A random solid solution of Gd₀.₆₂₅Sc₀.₃₇₅AlO₃ in Pnma, no. 62 was studied in r2SCAN, where its V/N equals 10 Å³ per atom.

Hf2ZrVN4 in Pmm2 was studied in PBEsol, where its V/N equals 11 Å³ per atom.

Within r2SCAN, ScNbSe4 in C2/m is found to have a V/N of 28 Å³ per atom.

TcCa₂K₃O₆ in C2/m, no. 12 was studied in r2SCAN, where its V/N equals 15 Å³ per atom.

MoV₄Zr in F4̄3m, no. 216 was studied in r2SCAN, where its V/N equals 15 Å³ per atom.

CO₂ in P4₂/mnm, no. 136 was studied in rVV10, where its V/N equals 14 Å³ per atom. Experimentally, CO2 (Pa-3) has a volume of 14.82 Å³/atom (150 K, diffraction).

beta-GaSe in P63/mmc (+0.75% uniaxial strain along [1-100]) was studied in PET-OMat-S+D3(BJ) (machine-learned potential), where its V/N equals 25 Å³ per atom. As measured, unstrained GaSe (P63/mmc) has a volume of 24.24 Å³/atom (diffraction).

Sc₂Y₃S₇ in Cm, no. 8 was studied in r2SCAN, where its V/N equals 21 Å³ per atom.

Within r²SCAN+U, VO₂(M2) in C2/m, no. 12 is found to have a V/N of 10 Å³ per atom. In the lab, it shows a volume of 11.42 Å³/atom (diffraction).

TaV₃S₂Se₄Te₂ in P3m1, no. 156 was studied in r²SCAN+D3(BJ), where its V/N equals 21 Å³ per atom.

MgAt2 in P42/nmc was studied in LDA, where its V/N equals 41 Å³ per atom.

Within HSE06, primitive mixed CuAu SnZnCu₂Se₄ is found to have a V/N of 23 Å³ per atom. In experiments on SnZnCu2Se4 (I-42m), the volume is 22.93 Å³/atom (diffraction).

Within PET-OMat-S+D3(BJ) (machine-learned potential), C₈H₆N₂S₆ in P2₁/c, no. 14 (remark: doubtful: it relaxed to a cell whose proportions differ from the given one's by over 8%) is found to have a V/N of 13 Å³ per atom. Experimentally, it has a volume of 13.60 Å³/atom (150 K, diffraction).

Within vdW-DF-cx, Zr3Ti2Zn in P4/mmm is found to have a V/N of 19 Å³ per atom.

Within r2SCAN, GaAl₂WTi₂ in C2/m, no. 12 is found to have a V/N of 16 Å³ per atom.

InPd in Cmcm, no. 63 was studied in r2SCAN, where its V/N equals 18 Å³ per atom.

ScRhCuSi2 in F222 was studied in HSE06, where its V/N equals 15 Å³ per atom.

W₂Sr₃O₇ in I4/mmm, no. 139 was studied in r2SCAN, where its V/N equals 14 Å³ per atom.

Within r2SCAN, Al₄Pt₄Sr₃ in I4̄3m, no. 217 is found to have a V/N of 22 Å³ per atom.

VSr₂O₄ in Pna2₁, no. 33 was studied in r²SCAN+U, where its V/N equals 15 Å³ per atom. Experimentally, VSr2O4 (I4/mmm) has a volume of 13.22 Å³/atom (diffraction).

Within SevenNet-0 (machine-learned potential), Sn₂GePb in I4̄2d, no. 122 (under uniaxial strain of +1.5% in the [001] direction) is found to have a V/N of 36 Å³ per atom.

Within HSE06, CuLaGe in P6̄m2, no. 187 (+0.75% biaxial strain parallel to (0001)) is found to have a V/N of 22 Å³ per atom.

ZnGeO3 in Amm2 (+2% uniaxial strain along [010]) was studied in rigid-ion Morse (force field), where its V/N equals 14 Å³ per atom.

Within r2SCAN, Cr3Ge in Pm-3n (-1.5% biaxial strain in the (111) plane) is found to have a V/N of 11 Å³ per atom.

W4AlGe in I422 was studied in PBEsol, where its V/N equals 15 Å³ per atom.

Within r2SCAN, Sn₂NiMgO₆ in R3, no. 146 (↑↓↑↓ spin stacking of (101̄0) planes) is found to have a V/N of 11 Å³ per atom.

Laves phase Bi₂Cs was studied in LDA, where its V/N equals 36 Å³ per atom.

W₇Sr₁₆SeO₄₀ in Pm, no. 6 was studied in r²SCANh, where its V/N equals 13 Å³ per atom.

Within r2SCAN, FeTaAs in Pnma, no. 62 is found to have a V/N of 14 Å³ per atom.

Within r2SCAN, Al₄Ag₂LaSi in P4/nmm, no. 129 is found to have a V/N of 19 Å³ per atom.

Within r²SCAN+rVV10, V₂RhHg₂S₆ in C2/m, no. 12 is found to have a V/N of 22 Å³ per atom.

ordered Mg₀.₅Zn₀.₅Se in Pmn2₁, no. 31 was studied in r²SCAN+rVV10, where its V/N equals 24 Å³ per atom.